## CsCl-type CoGa
DFT-PBEsol results
computed band gap: 0.00 eV

## CuAl$_3$ in P4/mmm
DFT-PBEsol results
V/N: 14.7 Å3/atom

## Mo2SSe3 in Pmn21, sheet, 1 layer
r2SCAN+D3(BJ) results
cleavage energy E$_{cl}$: 0.44 J m⁻²

## Zr6RhTe2 in P-62m
DFT-r2SCAN results
V/N: 21.7 Å3/atom

## B2 IrAl in Pm$\bar{3}$m
DFT-PBE results
mean carrier speed at the Fermi energy: 3.855 10⁵ m/s
Hill shear modulus: 89.72 GPa
Hill-averaged Young's modulus: 238.2 GPa
c$_{11}$: 302.0 GPa
c$_{12}$: 194.2 GPa
c$_{44}$: 126.2 GPa

## cubic boron nitride
GFN1-xTB (tight binding) results
computed band gap: 9.76 eV
expt.: band gap = 6.0 eV (cubic)

## Si$_3$Ge$_3$N$_8$ in Pm
PBE0@PBE results
computed band gap: 5.30 eV

## PtCoO$_2$ delafossite
DFT-PBE results
remark: doubtful: it includes the strain energy of another functional's geometry
ΔH$_f$: -0.85 eV/atom

## VIBr in Pnma
DFT-r2SCAN results
density ρ: 4.95 g cm⁻³
formation energy ΔE$_{cp}$ relative to the most competing phases: 56 meV/atom
cohesive energy of the solid: 3.45 eV/atom

## ZrPI in P3m1, free-standing 2D crystal, 3 layers
r2SCAN+rVV10 results
cleavage energy E$_{cl}$: 0.49 J m⁻²

## LaBiOS$_2$ in P4/nmm
DFT-HSE06 results
computed band gap: 1.25 eV
expt.: band gap = 1.1 eV (layered BiS2-type, ceramic, 300 K, ultraviolet photoemission)

## CuMn$_2$F$_6$ in P$\bar{1}$
DFT-HSE06 results
bandgap calculated with the HSE06 hybrid functional: 3.12 eV

## In$_3$GaSe$_2$S$_2$ in P3m1, +3% biaxial strain in the (0001) plane
PBE+D3(BJ) results
strain energy: 11.44 meV/atom
avg. in-plane stress (+ = tension): 2.186 GPa

## OsSbP in Pmn2$_1$
DFT-r2SCAN results
static dielectric constant κ: 30.0

## barium carbonate in R3m
DFT-PBEsol results
computed band gap: 4.52 eV

## MoSSe in P6$_3$mc, free-standing 2D crystal, 5 layers
PBE+D3(BJ) results
cleavage energy E$_{cl}$: 0.67 J m⁻²

## defect chalcopyrite zinc gallium telluride
DFT-r2SCAN results
density ρ: 5.52 g cm⁻³
cohesive energy of the solid: 2.79 eV/atom
expt.: density = 5.67 g/cm³ (defect chalcopyrite, structure type marked uncertain)

## TaFe$_3$ in P4/mmm
DFT-r2SCAN results
density ρ: 11.31 g cm⁻³
cohesive energy of the solid: 5.37 eV/atom
DOS at E$_F$: 0.59 per eV per atom

## Lu$_6$Ta$_3$N$_7$ in R$\bar{3}$m, no spin
DFT-r2SCAN results
density ρ: 12.86 g cm⁻³
cohesive energy of the solid: 6.83 eV/atom
DOS at E$_F$: 0.149 per eV per atom

## YFe4Ni8 in I4/mmm
DFT-r2SCAN results
density ρ: 8.18 g cm⁻³
formation energy ΔE$_{cp}$ relative to the most competing phases: 19 meV/atom
cohesive energy of the solid: 4.79 eV/atom
DOS at E$_F$: 0.67 per eV per atom

## Ti in P6/mmm
LAK results
mean carrier speed at the Fermi energy: 1.947 10⁵ m/s

## InAlSi in F-43m
DFT (LDA) results
average DOS within approximately ±0.2 eV of the Fermi level: 0.219 states/eV per atom
mean carrier speed at the Fermi energy: 9.819 10⁵ m/s

## MgMn$_2$P$_2$ in P$\bar{3}$m1
HSE06+D3 results
computed E$_g$^dir: 1.92 eV

## cubic strontium titanate, at 4.5 GPa
DFT-PBEsol results
⟨ε$_∞$⟩: 6.318
direction-averaged n(0): 2.514
birefringence n$_∥$ − n$_⊥$ relative to the optic axis: 0.000
expt.: SrTiO3 (cubic perovskite, Pm-3m) at ambient pressure: electronic permittivity = 5.1 (single crystal, ellipsometry); SrTiO3 (cubic, Pm-3m) at ambient pressure: refractive index = 2.4082 (at 589 nm); SrTiO3 (phase not stated) at ambient pressure: size of the birefringence = 0.0024 (single crystal, fully 18O-substituted, approximate low-temperature maximum, under 1.40 kV/cm along [110], rotating analyzer)

## alpha-lanthanum dicarbide, at 4 GPa
DFT-PBEsol results
unit-cell parameter a: 3.835 angstrom
lattice constant c: 6.476 angstrom
density ρ: 5.681 g cm⁻³
mean NN distance: 1.726 angstrom
minimum first-shell distance around C: 1.293 angstrom
longest C bond length in the first coordination shell: 1.293 angstrom
expt.: LaC2 (I4/mmm) at ambient pressure: a = 3.934, c = 6.572 Å (diffraction); LaC2 (α, tetragonal, I4/mmm) at ambient pressure: density = 5.35 g/cm³ (X-ray)

## BaMg$_2$Bi$_2$ in P$\bar{3}$m1
r2SCAN+rVV10 results
hole effective mass in the heaviest direction: 0.60 m0
vertical energy spacing from the valence band edge to the next band below: 0.00 eV
minimum energy separation to the next conduction band for states near the CBM: 0.34 eV
minimum splitting between the top two valence bands near the VBM: 0.00 eV
heavier-carrier mean m*: 0.40 m0
contrast between the preferred directions of electrons and holes: 4.0

## stannous fluoride in Ama2
DFT-r2SCAN results
density ρ: 4.80 g cm⁻³
formation energy ΔE$_{cp}$ relative to the most competing phases: 38 meV/atom
cohesive energy of the solid: 4.04 eV/atom
expt.: SnF2 (C2/c): cohesive energy = 3.81 eV per atom (heats of formation); SnF2 (monoclinic, C2/c): density = 4.87 g/cm³ (single crystal)

## LiGdSiS$_4$ in I$\bar{4}$
DFT-r2SCAN results
density ρ: 3.68 g cm⁻³
cohesive energy of the solid: 4.64 eV/atom

## Li5Ir2Ga2 in P-3m1
DFT-r2SCAN results
density ρ: 7.16 g cm⁻³
cohesive energy of the solid: 3.44 eV/atom

## Mg$_3$ZnSe$_4$ in P$\bar{4}$3m
DFT-PBEsol results
V/N: 25.2 Å3/atom

## Ba$_5$Pd$_2$Pb in I4/mcm
DFT-r2SCAN results
density ρ: 5.98 g cm⁻³
cohesive energy of the solid: 3.22 eV/atom
DOS at E$_F$: 0.76 per eV per atom

## YRh$_2$Ge$_2$ in I4/mmm
DFT-r2SCAN results
unit-cell parameter a: 4.111 angstrom
lattice constant c: 10.30 angstrom
density ρ: 8.391 g cm⁻³
mean NN distance: 2.587 angstrom
expt.: a = 4.103, c = 10.207 Å (diffraction)